DFT results

Formula  Space group  System  Functional  Remark  Result  expt.
aluminum antimonide (AlSb)  P4₂/mnm  (100) facet, film thickness 7.5 Å  HISS+SOC  -  calculated band gap 0.5 eV  bulk AlSb (F-43m): band gap = 1.6 eV
In₅CoTi  P4/mmm  -  r2SCAN  -  net magnetic moment μ 0.0 μB per atom  -
Al₂GaSb₃  Cc  -  r²SCAN + SOC  The undoped crystal's own electrons and holes change the coefficient by 10 μV/K or more up to 10¹⁸ per cm³ at 900 K, and the second set's often at heavier doping and lower temperature too. Those values hang on the gap, and on giving electrons and holes the same relaxation time. r2SCAN usually makes a gap too narrow. HSE06 gives these bands a gap of 1.35 eV  undoped conductivity σ divided by scattering time τ at 600 K 0.00029 ×10¹⁸ per Ω m s; undoped conductivity σ divided by scattering time τ at 900 K 0.018 ×10¹⁸ per Ω m s  -
SrCu2GeSe4  P3221  on the lattice of SrCu2GeS4  PBEsol  -  calculated band gap 0.9 eV  -
uranyl chloride (UO₂Cl₂)  Pnma  sulfur at the chlorine position (S_Cl), equilibrated with the crystal's decomposition phases  r²SCAN with HSE06 band edges  -  formation energy at the VBM for charge state +1 0.70 eV; formation energy at the VBM for charge state 0 2.69 eV; formation energy at the VBM for charge state -1 4.80 eV  -
Ni₇GdO₁₂  Im3̄  -  r2SCAN  the magnetic order is undecided  net magnetic moment μ 0.0 μB per atom  -
Rh₂CaP₂  I4/mmm  arsenic at the phosphorus position (As_P), 10% As substitution  OFR2  -  average DOS within approximately ±0.4 eV of the Fermi level 0.548 states/eV per atom  -
Au₂BaGeTe₄  I222  -  HSE06  -  calculated smallest direct band-gap energy Eg,dir 0.06 eV; calculated SOC-corrected band gap 0.07 eV; calculated minimum direct band gap with spin-orbit coupling 0.07 eV  -
Cd₃AgPd₂  P4/mmm  -  r2SCAN  -  ρλ along the worst axis 11.5 ×10⁻¹⁶ Ω m²  -
Ca5Sn2Bi  I4/mcm  -  r2SCAN  -  bulk modulus B0 36 GPa  -
In₃RuSc₃Ge₂  P6̄2m  -  r2SCAN  -  interband ε2 at 0.5 eV 8.4; interband ε2 at 0.75 eV 15; interband ε2 at 1 eV 26; interband ε2 at 1.25 eV 20; interband ε2 at 1.5 eV 19; interband ε2 at 2 eV 19  -
TlRbSiSeS₂  C2/m  -  r²SCAN+rVV10 shifted to the HSE06 gap  -  long-wavelength limit of the optical refractive index n∞ 2.27; high-frequency dielectric constant 5.14; RI at 589 nm 2.41; long-wavelength birefringence 0.120; 589 nm birefringence 0.155; Abbe's number 11  -
In₄MgCaO₈  Pm  -  PBEsol  -  modulus of rigidity (Hill average) 32.76 GPa; VRH Young's modulus 86.15 GPa; highest Γ-point phonon frequency of the simulation cell 647.9 cm-1; isotropic Poisson ratio (VRH) 0.315; longitudinal sound velocity vl (polycrystalline) 4.654 km s⁻¹; transverse acoustic velocity vT in polycrystalline form 2.418 km s⁻¹  -
Rb2Pb2S3  C2/m  -  r2SCAN  -  crystallographic density Dx 4.751 g/cc; nearest-neighbor distance averaged over all atoms 2.842 Å; unit-cell edge length a 14.29 Å; lattice parameter b 4.386 Å; angle β between the conventional lattice vectors a and c 100.6 degrees; average distance from Rb to its 4 nearest neighbors 3.220 Å  -
AuAsTe  Pca2₁  -  r²SCAN+rVV10  -  m*_DOS,h 0.84 mₑ; effective density of states in the valence band at 300 K 1.9e+19 cm⁻³; E(VB) − E(VB−1) 0.25 eV  -
Zn₁₂Ag₅Y₂  R3̄m  -  r2SCAN  -  reflectance at 450 nm 55 %; reflectance at 550 nm 55 %; reflectance at 633 nm 64 %; reflectance at 650 nm 67 %  -